Simulation summary

rhombohedral graphite (carbon) / r2SCAN+rVV10 / direction-averaged CLTE at 300 K (full QHA with r2SCAN): 9.4 ×10⁻⁶ K⁻¹ / fraction of the positive contribution to thermal expansion canceled by modes with negative Grüneisen parameters at 300 K (r2SCAN): 0.00 % / Eα² at 300 K (Young's modulus E, mean linear CTE α from dispersion-corrected r2SCAN): 20.1 J/(m³ K²); vs expt.: C (Fd-3m): linear thermal expansion coefficient = 1 10⁻⁶/K (293 K, selected literature value)